Simulation summary

Crystal & Space group & Case & Method & Minimum of the magnetic-ion character at the VBM and at the CBM (DMFT, 0 if gapless or if the gap is set by a wide band) [%] & Electronic heat capacity coefficient by DMFT [mJ/(mol K²)] & measured \\
\hline
Ni3V2S6 & P-31m & double counting: fixed, kelvin: 600 & PBEsol+DMFT at 600 K with a fixed double counting & 0.0 & 36 & - \\
pentlandite Co8FeS8 & - & double counting: fixed, kelvin: 600 & PBEsol+DMFT at 600 K with a fixed double counting & 0.0 & 27 & - \\
NiCoSe2 & P-4m2 & double counting: fixed, kelvin: 600 & PBEsol+DMFT at 600 K with a fixed double counting & 0.0 & 24.0 & - \\
KV4O8 & I4/m & double counting: following, kelvin: 600 & PBEsol+DMFT at 600 K & 0.0 & 117 & - \\
KCo2S2 & I4/mmm & double counting: fixed, kelvin: 600 & PBEsol+DMFT at 600 K with a fixed double counting & 0.0 & 74.5 & - \\
VNi2Be & Fm-3m & double counting: fixed, kelvin: 600 & PBEsol+DMFT at 600 K with a fixed double counting & 0.0 & 16.4 & - \\
NaNi2S2 & I4/mmm & double counting: fixed, kelvin: 600 & PBEsol+DMFT at 600 K with a fixed double counting & 0.0 & 20.5 & - \\
RbNi2S2 & I4/mmm & double counting: fixed, kelvin: 600 & PBEsol+DMFT at 600 K with a fixed double counting & 0.0 & 30.5 & - \\
CoFeSe4 & P2/m & double counting: fixed, kelvin: 600 & PBEsol+DMFT at 600 K with a fixed double counting & 0.0 & 19.2 & - \\
Ti5SiBi2 & I4/mcm & double counting: fixed, kelvin: 600 & PBEsol+DMFT at 600 K with a fixed double counting & 0.0 & 21.6 & - \\
C15 CaNi2 & - & double counting: fixed, kelvin: 600 & PBEsol+DMFT at 600 K with a fixed double counting & 0.0 & 10.8 & CaNi2 (Fd-3m): Sommerfeld coefficient 18 mJ/(mol K²) (by relaxation calorimetry, on a single crystal) \\
Ni4Sb & I4/m & double counting: fixed, kelvin: 600 & PBEsol+DMFT at 600 K with a fixed double counting & 0.0 & 14.5 & - \\
BaRhO3 & P63/mmc & double counting: following, kelvin: 600 & PBEsol+DMFT at 600 K & 0.0 & 9.5 & - \\